DFT results

ordered In0.4Al0.6As0.2P0.8 [R3m, #160], (0001)-plane biaxial strain: +1.6% / GFN1-xTB (tight binding) / strain energy: 4.314 meV per atom / mean in-plane normal stress in the tension-positive convention: 1.853 GPa
Cd2Te3O8 [P1, #1] / r²SCAN / density ρ: 5.44 g/cc / decomposition energy (negative if stable): 41 meV per atom / cohesive energy: 3.61 eV per atom
Zn2GeO4 [R-3], -3% uniaxial strain along [0001] / PET-OMAD-S+D3(BJ) (machine-learned potential) / average volume per atom: 13.0 Å3/atom [expt.: unstrained Zn2GeO4 (R-3): volume = 13.41 Å³/atom (diffraction)]
Ba3SeTe2 [P-3m1, #164] / GGA-PBEsol / wavenumber of the lowest-lying optical phonon at the Brillouin zone centre (negative if imaginary): 56.04 cm-1 / lattice thermal conductivity at 300 K, averaged over x, y and z: 4.291 W/(m·K) / κph(300 K) perpendicular to the c axis: 4.087 W/(m·K) / lattice thermal conductivity in the c direction at 300 K: 4.700 W/(m·K) / average lattice thermal conductivity of the isotopically pure crystal at 300 K: 4.365 W/(m·K)